Computed values

crystal, space group, case, theory, Sommerfeld constant [mJ/(mol K²)], experimental value
AlSe3Ti, "Pnma, No. 62", -, PBEsol+DMFT, 27.615, -
CoGa5Lu, "P4/mmm, No. 123", -, PBEsol+DMFT, 4.501, "Sommerfeld coefficient = 5.999 mJ/(mol K²) (roughly, on a single crystal)"
Co3InSn2, "P4mm, No. 99", -, PBEsol+DMFT, 115.62, -
AuNbZr2, "P4/mmm, No. 123", -, PBEsol+DMFT, 10.356, -
VH4, Cccm, -, PBEsol+DMFT, 7.480, -
CuLaRhY, "F-43m, No. 216", "(1 1 0) facet, 7.4 Å film", PBEsol+DMFT, 8.556, -
As2SiV3Zr3, "P-62m, No. 189", on the lattice of Zr3Ti3SiAs2, PBEsol+DMFT, 100.80, -
AuCuO2, "P63/mmc, No. 194", "(10-10) facet, 5.2 Å film", PBEsol+DMFT, 5.312, -